Simulation summary

cubic AlSb (aluminum antimonide) (#216), +1% isotropic strain within the (001) plane | DFT-PBEsol | volume: 29.4 Å³/atom; vs expt.: unstrained AlSb (F-43m): volume = 28.86 Å³/atom (diffraction)
rock-salt calcium sulfide (#225), 2 GPa | SevenNet-l3i5 (machine-learned potential) | volume: 22.6 Å³/atom; vs expt.: CaS (Fm-3m) at ambient pressure: volume = 23.03 Å³/atom (diffraction)
hexagonal NaN3 (sodium azide) (#191) | DFT-r2SCAN | volume: 18.7 Å³/atom
tetragonal LiAg2SO4 (#139) | r2SCAN+D4 | volume: 12.9 Å³/atom
orthorhombic RbAc2CuSeS3 (#63) | DFT-PBEsol | volume: 28.6 Å³/atom
CsTl4Br5 (C2/m) | DFT-PBE | volume: 41.0 Å³/atom
orthorhombic AgSbI4 (#63) | r2SCAN+rVV10 | volume: 37.6 Å³/atom
trigonal SnSbTe (#164) | DFT-r2SCAN | volume: 33.4 Å³/atom